Task: estimate the r2SCAN+U+rVV10 result for CoThI6 (space group R3).
Answer: net magnetic moment 0.00 μB per atom

Task: estimate the HSE06 hybrid DFT result for orthorhombic RbAgCrO$_{4}$ (rubidium silver chromium oxide) (space group Cmcm).
Answer: calculated band gap 2.80 eV

Q: What does r2SCAN meta-GGA give for triclinic Na$_{4}$CO$_{4}$ (space group P-1)?
A: The density is 2.76 g/cm³, the energy above competing phases is 88 meV/atom and the cohesive energy is 4.20 eV/atom.

Task: estimate the r2SCAN meta-GGA result for hexagonal Nb$_{2}$CSi (space group P-6m2).
Answer: lowest optical phonon at the zone centre (negative if imaginary) 155.4 cm⁻¹, resistivity from phonons at 300 K (in the basal plane) 50.38 μΩ cm, resistivity from phonons at 300 K (along c) 119.9 μΩ cm, electron-phonon coupling constant λ 0.492 and electrons' mean free path at 300 K 3.747 nm

In experiments on MoO3 (P21/c), the volume is 13.34 Å³/atom (diffraction).
Q: What does r2SCAN+U give for β′-molybdic oxide (space group P2$_{1}$/c)?
A: The volume is 13.4 Å³ per atom.

Task: estimate the r2SCAN meta-GGA result for tetragonal CsAgF$_{3}$ (cesium silver fluoride) (space group I4/mcm).
Answer: net magnetic moment 0.00 μB per atom

In the lab, C (Fd-3m) at ambient pressure shows a volume of 5.67 Å³/atom (323 K, diffraction).
Q: What does SCC-DFTB (tight binding) give for cubic carbon (space group Fd-3m) (at a pressure of 4 GPa)?
A: The volume is 5.6 Å³ per atom.

Q: What does r2SCAN+rVV10 give for triclinic ZrSCl$_{6}$ (space group P-1)?
A: The formation energy is -1.43 eV per atom.

Task: estimate the PBEsol with the coupling to phonons result for rhombohedral Al$_{2}$Ti$_{5}$C$_{2}$N (space group R-3m).
Answer: Sommerfeld coefficient γ 10.40 mJ/(mol K²)

Q: What does r2SCAN+rVV10 give for orthorhombic Li$_{3}$AuS$_{2}$ (lithium gold sulfide) (space group Ibam)?
A: The net magnetic moment is 0.00 μB per atom.

Task: estimate the r2SCAN+U result for orthorhombic Rb$_{4}$ScCr$_{2}$F$_{12}$ (rubidium scandium chromium fluoride) (space group Imma).
Answer: calculated band gap 2.28 eV

Q: What does r2SCAN meta-GGA give for Ti3SnC (space group Pm-3m)?
A: The bulk modulus is 159 GPa.